Within r2SCAN, tetragonal Ba1 In2 Te4 (P4/nbm) is found to have a ΔE_f of -0.98 eV atom⁻¹.

Within r2SCAN+D3(BJ), rhombohedral Ca2 Cd1 O6 Se1 (R-3) (remark: doubtful) is found to have a harmonic average of the effective mass of holes over crystal directions of 2.518 m₀.

Within r2SCAN with HSE06 band edges, an Er_{Ti} center in baddeleyite-type titanium dioxide is found to have a ZPL of the conduction-band-to-defect transition (initial charge state 0) of 3.41 eV, a Franck-Condon shift d_FC for capture of an electron by a center of charge 0 of 0.94 eV, a ⟨ħω⟩ (e⁻ capture, initial q = 0) of 57 meV, a lower-bound estimate of the Huang–Rhys parameter S for electron trapping in charge state 0 of 16.5, a configuration-coordinate crossing-point barrier for electron capture by the 0 charge state of 1.62 eV and a luminescence band maximum for radiative capture of an electron by the defect with charge 0 of 2.47 eV.

Within an estimate of Ce³⁺'s light (r2SCAN+U ΔSCF and a learned potential's force constants, scaled to measurement), α-gadolinium pyrosilicate is found to have an estimated Ce³⁺ 5d–4f photoluminescence (PL) energy of 3.30 eV.

Within r2SCAN+rVV10, tetragonal Cs3 P7 (P4_1) is found to have a splitting of the top two valence bands of 0.00 eV.

Within r2SCAN, CaMg4S5 (C2/m) is found to have an electronic contribution to the dielectric constant of 4.89, an ε_ionic of 10.2, an index of refraction of 2.21, a birefringence Δn of 0.006, a reflectivity below the band gap of 0.142 and an optical polarizability of 25.2 Å³ per formula unit.

Within r2SCAN, Zr2Co5AlB2 (P4/mbm) is found to have a 4d-projected local density of states at the Fermi level per eV per zirconium atom of 0.43, a 3d-projected local density of states at the Fermi level per eV per cobalt atom of 0.35, a 3p-projected local density of states at the Fermi level per eV per aluminum atom of 0.10 and a 2p-projected local density of states at the Fermi level per eV per boron atom of 0.12.

Within r2SCAN, tetragonal Ba1 Pt4 Sn2 (I4/mcm) is found to have a bare intraband plasma frequency ħω_p of 4.18 eV, a minimum Drude plasma frequency over polarization directions of 3.56 eV, a lowest bulk plasmon energy of 11.25 eV, a percentage of solar radiation absorbed by an opaque slab of 46 %, a luminous transmittance of a 10 nm thick film of 35 % and a spectral width of the hyperbolic regime of 0.00 eV.

monoclinic As1 P1 Si1 Zn1 (Cc) was studied in r2SCAN (remark: signs depend on the cell's orientation), where its electrooptic constant r23 equals -2.33 pm/V, its electrooptic constant r13 equals 2.33 pm/V, its electrooptic constant r42 equals -2.30 pm/V, its electrooptic constant r51 equals 2.29 pm/V, its electrooptic constant r11 equals -0.41 pm/V and its electrooptic constant r21 equals 0.18 pm/V.

orthorhombic Cu2 Mg1 S4 Si1 (Pmn2_1) was studied in r2SCAN, where its fixed-lattice el-ph contribution to dE_g/dT at 300 K equals -0.36 meV/K, its electron-phonon zero-point renormalization of the band gap (fixed lattice) equals -115 meV and its vibrational correction to the static bandgap at 300 K without lattice expansion equals -177 meV.

monoclinic Mg2 Mn3 S8 V1 (C2/m) was studied in r2SCAN shifted to the HSE06 gap, where its calculated excess of the optical onset over the energy gap equals 0.21 eV, its photon energy hν at the 10 per micron onset of direct absorption equals 1.24 eV, its optical absorption coefficient for vertical transitions at a wavelength of 589 nm equals 22 per μm and its limiting efficiency of a 0.5-micrometre-thick solar cell based on the direct absorption spectrum equals 21.6 %.

Within r2SCAN+rVV10, H2BOF3 (P21/c) is found to have an effective electron mass at 13° to the a* axis of 0.60 m₀, an electron m* (∥ b) of 0.62 m₀ and an electron effective mass m_e* at 13° from c of 0.65 m₀.

trigonal H6 K2 Li1 Ru1 (P-3m1) was studied in the RPA on a reaction (on r2SCAN's orbitals, with some energies from r2SCAN) (remark: from its rivals), where its average energy to remove all H2 in the random phase approximation equals 1.01 eV per molecule.

hexagonal P3 Rh6 Sc1 Si1 (P-6) was studied in r2SCAN, where its worst-axis ρ_0λ equals 26.2 ×10⁻¹⁶ Ω m².

As on P's site in Na2Ge3P3 (C2/m) (site 4i at 0.25 0 0.8, in the growth that favours it most) was studied in r2SCAN with HSE06 band edges (remark: Its formation energy is below zero at every Fermi level, so either the crystal takes up this defect in bulk, or a competing phase that would limit it isn't listed), where its formation energy in the +1 charge state with the Fermi level at the valence band maximum equals 0.30 eV and its formation energy in the 0 charge state with the Fermi level at the valence band maximum equals -0.18 eV.

Within HSE06, a random alloy of V1.5Nb0.5O5 (C2/c) is found to have an energy gap E_g from the VBM to the CB valley at k ≈ (0.75, 0, −0.37) of 2.98 eV, a gap from the valence-band maximum to the conduction-band edge at zone-boundary k = (1, 0, 0) of 2.99 eV, a gap from the valence-band maximum to the conduction-band edge at zone-boundary k = (0.5, 0.5, 0) of 3.34 eV, an energy gap E_g from the VBM to the CB valley at k ≈ (0.1, 0.45, 0.04) of 3.36 eV and an energy gap E_g from the VBM to the CB valley at k ≈ (0, 0.55, 0) of 3.37 eV.

Within r2SCAN, tetragonal Ga3 Ir1 Rh2 (P4/mmm) is found to have a DOS at E_F of 0.30 per eV per atom.

tetragonal Ga1 Li2 O4 Tl1 (I-42m) was studied in r2SCAN shifted to the HSE06 gap, where its index of refraction at 589 nm for light polarized perpendicular to the c-axis equals 2.11 and its refractive index n_c at 589 nm equals 2.09.

barite-type barium chromate was studied in r2SCAN, where its band gap pressure coefficient equals 3.0 meV/GPa, its calculated band gap volume deformation potential equals -0.16 eV, its calculated rate of change of the minimum vertical gap with the natural logarithm of volume equals 0.14 eV and its incompressibility K equals 54.2 GPa. Measurements on it find a bulk modulus of 53 GPa (high-pressure X-ray diffraction in methanol-ethanol).

Within N12, tetragonal Ge1 Si1 Sr1 Zn2(100) (I4mm) (4.3 Å thin film) is found to have an electron work function of 3.07 eV.

Within HSE06 without dispersion (on r2SCAN+rVV10's structures), Pb2Bi2Te2Se3 (P-3m1) (scheme: MBD-FI, parts: layers) is found to have a HSE06 exfoliation energy without dispersion correction of 0.7 meV/Å^2.

monoclinic La2 Mn1 O6 Ti1 (P2_1/c) was studied in r2SCAN+U, where its average on-site IFC (La) equals 178 N/m, its average on-site IFC (Mn) equals 151 N/m, its average on-site IFC (Ti) equals 322 N/m and its average on-site IFC (O) equals 153 N/m.

Within r2SCAN, monoclinic Au1 Ca8 In2 (C2/m) is found to have a volume-normalised absorption cross-section of a small spherical particle in water over 400–700 nm of 34 μm²/μm³ and a volume-normalised absorption cross-section of a small spherical particle in water over 700–1350 nm of 6.1 μm²/μm³.

Within r2SCAN, tetragonal Ga1 Ir1 Zr4 (I422) is found to have a volume-normalised absorption cross-section of a small spherical particle in water over 400–700 nm of 16 μm²/μm³ and a volume-normalised absorption cross-section of a small spherical particle in water over 700–1350 nm of 4.2 μm²/μm³.

Within r2SCAN, tetragonal Ca4 Pt1 (I4_1/amd) is found to have an EFG V_zz (Ca) of -2.30 ×10²¹ V/m², a η of the EFG at Ca of 0.42, a Ca quadrupolar coupling constant C_Q (absolute value) of 2.27 MHz and a frequency of the uppermost Ca NQR line of 0.478 MHz.

rhombohedral Li3 Pd4 (R-3) was studied in r2SCAN+rVV10, where its V/N equals 13.2 Å³/atom.

rhombohedral Au1 B1 Ca2 (R3m) (at the lattice parameters of Ca2IrB) was studied in PBEsol (remark: doubtful: two programs disagree under PBEsol), where its out-of-plane (c-axis) ρλ product equals 75.37 10⁻¹⁶ Ω m².

monoclinic Te8 Ti5 (C2/m) was studied in r2SCAN+rVV10, where its V/N equals 25.7 Å³/atom.

Within a learned potential, a-As–Se (44 at.% As and 56 at.% Se) is found to have a density ρ of 4.251 g cm⁻³, an atomic density of 33.167 atoms/nm³ and a mean coordination number of 2.448.

Within r2SCAN + SOC, orthorhombic As1 Be1 P1 Si1 (I2_12_12_1) is found to have a Seebeck tensor component S_aa at 600 K without doping of 131 μV/K, a Seebeck tensor component S_aa at 900 K without doping of 94 μV/K, an intrinsic b-axis thermopower at 600 K of 223 μV/K, an intrinsic b-axis thermopower at 900 K of 150 μV/K, a S_c (undoped, 600 K) of -283 μV/K and a S_c (undoped, 900 K) of -129 μV/K.

Within PBEsol, CsRb2Br3 (P-3m1) is found to have a ΔE_f of -1.87 eV atom⁻¹.

Within r2SCAN+rVV10, monoclinic Ba1 Ge1 Se4 Sr1 (P2_1/m) is found to have an E_hull of 0.0 meV/atom, an E_coh per atom of 4.28 eV atom⁻¹ and a density ρ of 4.93 g cm⁻³.